Computed values

## GdLuO3 (Pnma)
r2SCAN and HSE06 results
strongest infrared line: 340 cm-1
strongest infrared line's intensity: 738 km/mol
total infrared intensity: 4296 km/mol
highest polar longitudinal frequency: 644 cm-1

## tetragonal CaHfAu₄ (P4/mmm)
r2SCAN results
wavelength (dip in reflectance): 530 nm
reflectance (dip in reflectance): 38 %

## LuBiO3 (C2/c)
r2SCAN results
elastic constant (C44): 47.3 GPa
elastic constant (C55): 56.0 GPa
elastic constant (C66): 43.2 GPa
elastic constant (C15): 4.7 GPa
elastic constant (C25): 8.8 GPa
elastic constant (C35): -0.7 GPa

## BaTiSi3O9 (P-6c2)
r2SCAN results
bulk modulus: 120 GPa
lab value: bulk modulus = 117.9 GPa (benitoite, low-pressure hexagonal, single crystal, single-crystal X-ray diffraction compression)

## monoclinic SrGaTaO₅ (C2/c), antisite Ga on the Ta sublattice, optimal growth conditions for forming the defect
r2SCAN with HSE06 band edges results
formation energy with Fermi level in mid gap: 1.13 eV

## Ca2YS3 (P-3m1)
LDA results
density of states within about 0.2 eV of the Fermi level: 0.228 states/eV per atom
shear modulus (Hill average): 53.19 GPa
Young's modulus (Hill average): 130.6 GPa
elastic constant C11: 147.8 GPa
elastic constant C12: 38.53 GPa
elastic constant C13: 53.43 GPa

## orthorhombic Sc₃Ni₄Ge₂Si₂ (Immm)
r2SCAN results
colour CIELAB (L*): 76
colour CIELAB (a*): -2
colour CIELAB (b*): 1
colour CIELAB (C*): 3

## tetragonal FePd₆Bi (P4/mmm)
r2SCAN results
density: 11.87 g/cm³
energy above competing phases: 13 meV/atom
cohesive energy: 4.13 eV/atom
states at Fermi level: 0.38 per eV per atom

## hexagonal YMgPd₂As₂ (P6₃/mmc)
r2SCAN results
interband ε2 (3 eV): 12
interband ε2 (5 eV): 7.6

## Rb2CeAg2S4 (C2/m)
r2SCAN+rVV10 results
mean Bader charge (Rb): 0.81 e
mean Bader charge (Ag): 0.31 e
mean Bader charge (Ce): 1.94 e
mean Bader charge (S): -1.04 e

## monoclinic KRe₂O₄F₇ (P2/c)
r2SCAN+rVV10 results
gap slope with pressure: -33.3 meV/GPa
calculated gap slope with log volume: 0.73 eV
calculated least direct gap slope with log volume: 0.73 eV
hydrostatic bulk modulus: 21.8 GPa

## trigonal Ti₅Ni₇ (P-3m1)
r2SCAN results
nearest neighbours (Ni–Ni): 2.34 Å
nearest neighbours (Ti–Ni): 2.41 Å

## monoclinic Ba₂ErPuO₆ (C2/m)
r2SCAN results
energy of formation: -3.40 eV per atom

## tetragonal NpMo₂O₆ (P4₂/mnm)
r2SCAN+U results
electrons per atom (filled shells, O 2p): 4.8
band centre from the Fermi level (filled shells, O 2p): -4.50 eV

## tetragonal MoO₂(100) with a tetragonal Sn(100) overlayer, coincidence cell 2
r2SCAN+rVV10 results
work of separation: 0.758 J/m²
shortest distance across: 2.15 Å
contact potential: -2.14 eV

## PdC10N2H10I2 (C2/m)
r2SCAN+rVV10 shifted to the HSE06 gap results
refractive index at long wavelengths: 1.97
electronic permittivity: 3.88
refractive index at 589 nm: 2.08
birefringence at long wavelengths: 0.191
birefringence at 589 nm: 0.314
Abbe number: 9.8